Calculated properties

CrCs2O4Rb (C2)
functional: HSE
calculated smallest direct band-gap energy E_g,dir: 2.45 eV

AlCsP2S5Se2 (C2)
functional: HSE
calculated smallest direct band-gap energy E_g,dir: 3.05 eV
bandgap calculated with spin–orbit coupling (SOC): 3.03 eV

ClH12N7P2 (P-1)
functional: HSE
calculated smallest direct band-gap energy E_g,dir: 6.36 eV
bandgap calculated with spin–orbit coupling (SOC): 6.36 eV

Li6Mn2ON2S (P4mm)
functional: HSE
calculated smallest direct band-gap energy E_g,dir: 2.29 eV

marcasite-type P2Ru
functional: revTPSS
calculated smallest direct band-gap energy E_g,dir: 1.02 eV

kagome-staircase Ni3O8V2
functional: PBE+D3
remark: D3 may have made this false
calculated smallest direct band-gap energy E_g,dir: 1.02 eV
experiment: band gap = 2.29 eV (Kagome staircase, single crystal, 300 K, optical absorption)

CdNa4P2 (Cc)
functional: HSE
calculated smallest direct band-gap energy E_g,dir: 1.23 eV

La4FeSb2Se10 (Pbcm)
functional: r2SCAN0
calculated smallest direct band-gap energy E_g,dir: 2.75 eV

Ba2Cr3O7Y (Pmmm)
functional: HSE
calculated smallest direct band-gap energy E_g,dir: 1.90 eV

Br5IRb2Zr (I4mm)
functional: HSE
calculated smallest direct band-gap energy E_g,dir: 3.21 eV
bandgap calculated with spin–orbit coupling (SOC): 2.94 eV
calculated smallest same-k valence-to-conduction gap with SOC: 2.94 eV

CaNpO6Sc (P-31c)
functional: HSE
calculated smallest direct band-gap energy E_g,dir: 3.07 eV
bandgap calculated with spin–orbit coupling (SOC): 2.75 eV
calculated smallest same-k valence-to-conduction gap with SOC: 2.75 eV

Co2O6SbZn (P1)
functional: HSE
remark: In HSE06's run a moment on Co fell from 1.95 to 0.01 μB. In many like cases that we examined, a state that kept its moment lay lower in HSE06, so this gap may be a higher state's, and far off
calculated smallest direct band-gap energy E_g,dir: 3.23 eV
bandgap calculated with spin–orbit coupling (SOC): 3.14 eV